Measured properties

| compound | unit cell volume [Å³], experimental |
|---|---|
| SrPd2Si2 (I4/mmm, Z = 2, X-ray powder diffraction) | 184 |
| CaGaN (Z phase, filled θ-CuTi type, P4/nmm, 6 atoms per cell) | 96 |
| AlBP2H5NO9 (P21/c, 76 atoms per cell, 295 K, diffraction) | 707 |
| SrRuO3 (orthorhombic perovskite (GdFeO3 type), Pnma, 20 atoms per cell, 300 K, Pbnm setting, x-ray and neutron diffraction) | 242 |
| LiRhO2 (R-3m, hexagonal axes, 12 atoms per cell, powder) | 112 |
| LuAu (Pm-3m, 2 atoms per cell, diffraction) | 43 |
| MnVAs (P4/nmm, 6 atoms per cell, diffraction) | 90 |
| BPO4 (low-cristobalite type, I-4, Z = 2, 1173 K, powder XRD) | 128 |